DFT results

With r2SCAN+SOC, we obtain for electrons in Sr3(BO3)P in P63/mmc a Seebeck coefficient S at T = 600 K and doping concentration 1e+18 cm⁻³ of -628 μV K⁻¹, a Seebeck coefficient S at T = 600 K and doping concentration 1e+19 cm⁻³ of -434 μV K⁻¹, a Seebeck coefficient S at T = 600 K and doping concentration 1e+20 cm⁻³ of -268 μV K⁻¹ and a Seebeck coefficient S at T = 600 K and doping concentration 1e+21 cm⁻³ of -142 μV K⁻¹.

With r2SCAN, we obtain for Cd2(AsO4)F in C2/c a conduction-band effective mass of 0.34 m_e.

Calculations on a (01-11) slab of Li3Cu2Zn4 in P-3m1, no. 164 with r2SCAN yield a surface energy γ of 1.0 J m⁻².

With r2SCAN+SOC, we obtain for β′-diarsenic tritelluride in P21/m, no. 11 (remark: The undoped crystal's own electrons and holes change the coefficient by 10 μV/K or more up to 10¹⁹ per cm³ at 600 K and up to 10²⁰ at 900 K, and the second set's often at heavier doping and lower temperature too. Those values, of which some even have their sign reversed, hang on the gap, and on giving electrons and holes the same relaxation time. r2SCAN usually makes a gap too narrow. In the DFT code and without spin-orbit coupling, HSE06 gives these bands a gap of 0.62 eV) an undoped thermopower S at 300 K with relaxation time inversely proportional to the DOS of -254 μV K⁻¹, an undoped thermopower S at 600 K with relaxation time inversely proportional to the DOS of -99 μV K⁻¹ and an undoped thermopower S at 900 K with relaxation time inversely proportional to the DOS of -50 μV K⁻¹.

With r2SCAN, we obtain for Li15Pd4 in I-43d an absorption cross section per unit volume of a small sphere in water from 400 to 700 nm of 39 μm²/μm³ and an absorption cross section per unit volume of a small sphere in water from 700 to 1350 nm of 3.6 μm²/μm³.

With r2SCAN, we obtain for Ta6MoCr in I4/mmm, no. 139 an electronic density of states N(EF) with SO coupling of 1.00 per eV per atom.

With r2SCAN+SOC, we obtain for NiPt2 in Pnma, no. 62 a MCA constant of 1.47 MJ/m³, an E_MCA of 0.39 meV per magnetic atom, a magnetic anisotropy field HK of 8.2 T, a magnetic hardness parameter of 3.01, a BH_max limit of 40 kJ/m³ and a μ₀M_spin of 0.45 T.

Calculations on amorphous Hf35Al31Si26Zr8 oxide with r2SCAN+rVV10 (remark: a learned potential made the glass) yield a vibrational specific heat (harmonic, T = 500 K) of 0.520 J/g·K and a vibrational specific heat (harmonic, T = 600 K) of 0.545 J/g·K.

With r2SCAN, we obtain for YNiGa in P63/mmc a second-order elastic constant C11 of 155 GPa, a second-order elastic constant C12 of 104 GPa, a second-order elastic constant C13 of 75.4 GPa, a second-order elastic constant C33 of 89.9 GPa and a second-order elastic constant C44 of 46.4 GPa.

With r2SCAN+U, we obtain for Ba2CuIrO6 in I4/mmm an avg. Bader charge (Ba) of 1.61 e, an avg. Bader charge (Cu) of 1.31 e, an avg. Bader charge (Ir) of 2.21 e and an avg. Bader charge (O) of -1.12 e.

With PBEsol, we obtain for OsSb2 (osmium diantimonide) in Pnnm, no. 58 a lattice parameter a of 5.954 Å, a lattice constant b of 6.688 Å and a lattice constant c of 3.205 Å. Experimentally, it has a = 5.941, b = 6.687, c = 3.211 Å (diffraction, on the paper's own axes).

With HSE06, we obtain for pyrochlore lanthanum cerate a calculated smallest direct gap of 4.01 eV and a bandgap calculated with spin–orbit coupling (SOC) of 3.94 eV.

With r2SCAN+U, we obtain for NiSi(BO3)2 in R-3 an incompressibility of 207 GPa.

With r2SCAN+U shifted to the HSE06 gap, we obtain for Ni2Sc2O7 in Fd-3m, no. 227 a n∞ of 2.94, a high-frequency relative permittivity of 8.62, an index of refraction n for 589 nm light of 3.65, an E_onset (direct absorption, α = 1/μm) of 2.01 eV, a calculated excess of the optical onset over the energy gap of 0.01 eV and an E_onset (direct absorption, α = 10/μm) of 2.48 eV.

Calculations on ZrTi6Ge4 in R-3m, no. 166 with r2SCAN yield a 4d-projected local density of states at the Fermi level per eV per zirconium atom of 0.49, a 3d-projected local density of states at the Fermi level per eV per titanium atom of 1.02, a 4s-projected local density of states at the Fermi level per eV per germanium atom of 0.010 and a 4p-projected local density of states at the Fermi level per eV per germanium atom of 0.17.

Calculations on Ru2PtAgAl6 in Amm2, no. 38 with HISS yield a calculated bandgap energy of 0.0 eV.

Calculations on ScZr2Au6 in C2/m, no. 12 with r2SCAN yield a 3d-projected local density of states at the Fermi level per eV per scandium atom of 0.46, a 4d-projected local density of states at the Fermi level per eV per zirconium atom of 0.77 and a 5d-projected local density of states at the Fermi level per eV per gold atom of 0.053.

Calculations on Zr2CoNi6 in C2/m with r2SCAN yield a Co NQCC (absolute value) of 5.23 MHz and a highest Co NQR frequency of 1.11 MHz.

Calculations on SrAg2V4O12 in P4/nbm with r2SCAN yield a silver electric field gradient (Vzz) of 4.18 ×10²¹ V/m², a η of the EFG at Ag of 0.29, a strontium electric field gradient (Vzz) of 4.14 ×10²¹ V/m², a η of the EFG at Sr of 0.00, a Sr NQCC (absolute value) of 30.5 MHz and a highest Sr NQR frequency of 5.09 MHz.

With HSE06+SOC, we obtain for SrTa2N4 in Cmcm an intrinsic thermopower at 600 K of -462 μV K⁻¹ and an intrinsic thermopower at 900 K of -357 μV K⁻¹.

With OFR2, we obtain for Ti4BN3 in Pm-3m a formation enthalpy of -1.7 eV/atom.

Calculations on Na4Ra3P4 in Immm with r2SCAN+rVV10 yield a volume per atom of 27 Å^3/atom.

With r2SCAN+rVV10, we obtain for SmYbSe3 in Cmcm, no. 63 an elastic shear modulus of 26.0 GPa, an elastic modulus of 69.1 GPa, a Poisson coefficient of 0.33, a crystal density of 7.25 g/cm3, a bulk modulus of elasticity of 66.7 GPa and a universal anisotropy factor AU of 0.60.

Calculations on C9H9N3O6 in P-1, no. 2 with HSE06 yield a calculated smallest direct gap of 3.44 eV and a bandgap calculated with spin–orbit coupling (SOC) of 3.42 eV.

With r2SCAN, we obtain for Y2NiCu in Amm2, no. 38 an yttrium 4d occupation number per atom of 2.2, an yttrium 4d band centre (filled states only, Fermi level at zero) of -1.91 eV, a nickel 3d occupation number per atom of 8.9, a nickel 3d band centre (filled states only, Fermi level at zero) of -1.75 eV, a copper 3d occupation number per atom of 9.7 and a copper 3d band centre (filled states only, Fermi level at zero) of -3.49 eV.

With HSE06, we obtain for B3N2P in I-4m2 (at 6 GPa) a calculated bandgap energy of 2.4 eV.

With r2SCAN, we obtain for the β-Ga2O3(100)/Ru2P interface an interfacial energy σ of 1.88 J m⁻².

With r2SCAN, we obtain for Ca2Pt2InGe3 in Cm a plasma frequency of 4.47 eV, a Fermi-surface rms average of vF of 6.55 ×10⁵ m/s, a ρ·λ of 17.0 ×10⁻¹⁶ Ω m², a smallest intraband plasma frequency of 4.11 eV, a plasma frequency along the direction where it is highest of 4.65 eV and a ρλ product along the best axis of 15.2 ×10⁻¹⁶ Ω m².

With r2SCAN, we obtain for Ba3NF3 in P21/m, no. 11 a max. polar LO freq. of 421 cm-1.

Calculations on LaAgO3 in Pbcm with r2SCAN yield a mean onsite force constant of the silver atoms of 397 N/m, a mean onsite force constant of the lanthanum atoms of 162 N/m and a mean onsite force constant of the oxygen atoms of 166 N/m.

Calculations on n-type conduction in ZnWO4 (zinc tungsten oxide) in P21/c, no. 14 with HSE06+SOC yield a Seebeck coefficient S at T = 300 K and doping concentration 1e+18 cm⁻³ of -499 μV K⁻¹, a Seebeck coefficient S at T = 300 K and doping concentration 1e+19 cm⁻³ of -305 μV K⁻¹, a Seebeck coefficient S at T = 300 K and doping concentration 1e+20 cm⁻³ of -136 μV K⁻¹ and a Seebeck coefficient S at T = 300 K and doping concentration 1e+21 cm⁻³ of -23 μV K⁻¹.

With HSE06+D3, we obtain for an isolated sheet of Hf2SnSe5Te in Cm, no. 8 (2 monolayers) a cleaving energy of 0.2 J m⁻².